{"formula": "Ba2Nb2TeO10", "sg": "Pbca", "xc": "HSE06", "calculated band-gap energy [eV]": 5.0}
{"formula": "C6H8Cl6Cu2N4", "sg": "P-1", "case": "-0.8% biaxial strain in the (001) plane", "xc": "M11", "remark": "not the ground state", "calculated band-gap energy [eV]": 8.2}
{"formula": "La4PtN2Te2", "sg": "C2/m", "xc": "r2SCAN+rVV10", "calculated band-gap energy [eV]": 1.1}
{"formula": "Hg2CdTe3", "sg": "P-3m1", "case": "on the lattice of Hg2ZnTe3", "xc": "HSE06", "calculated band-gap energy [eV]": 0.0}
{"formula": "ferroelectric LiTaO3", "sg": "R3c", "experiment": "band gap 4.7 eV", "xc": "r2SCAN, corrected for spin-orbit coupling", "calculated band-gap energy [eV]": 4.2}
{"formula": "ordered Cd0.25Zn0.75O", "sg": "R3m", "case": "-0.8% biaxial strain in the (11-20) plane", "experiment": "Cd0.25Zn0.75O (alloy, P63mc): band gap 2.46 eV (film, near-band-edge luminescence)", "xc": "Hartree-Fock", "calculated band-gap energy [eV]": 9.9}
{"formula": "HgCl2", "sg": "Pnma", "case": "on the r2SCAN+rVV10 structure", "experiment": "band gap 4.4 eV", "xc": "QSGW", "calculated band-gap energy [eV]": 6.1}
{"formula": "CaScF5", "sg": "C2/c", "xc": "HSE06", "calculated band-gap energy [eV]": 9.0}
{"formula": "Co3Te8", "sg": "R-3", "xc": "HSE06", "calculated band-gap energy [eV]": 0.0}
{"formula": "K3B6O10Br", "sg": "R3m", "xc": "HSEsol", "calculated band-gap energy [eV]": 6.6}
{"formula": "reidite (ZrSiO4)", "case": "at 12 GPa", "experiment": "ZrSiO4 (I41/amd) at ambient pressure: band gap 7.1 eV (estimate from synchrotron-excited luminescence spectra)", "xc": "DD-r2SCANH", "calculated band-gap energy [eV]": 7.1}
{"formula": "ordered CuIn0.5Al0.5Te2", "sg": "I-4", "xc": "r2SCAN", "calculated band-gap energy [eV]": 1.0}
{"formula": "Li3Y3PuSe8", "sg": "R-3m", "xc": "r2SCAN+rVV10", "calculated band-gap energy [eV]": 0.7}
{"formula": "Au2In3Sb2", "sg": "Fmm2", "xc": "N12", "calculated band-gap energy [eV]": 0.0}
{"formula": "NaTlMnCl4", "sg": "P21/m", "xc": "r2SCAN+U+rVV10", "calculated band-gap energy [eV]": 4.2}
{"formula": "vacancy-ordered double perovskite Rb2PtCl6", "case": "+0.5% biaxial strain in the (001) plane", "xc": "DD-RSH-CAM", "calculated band-gap energy [eV]": 5.0}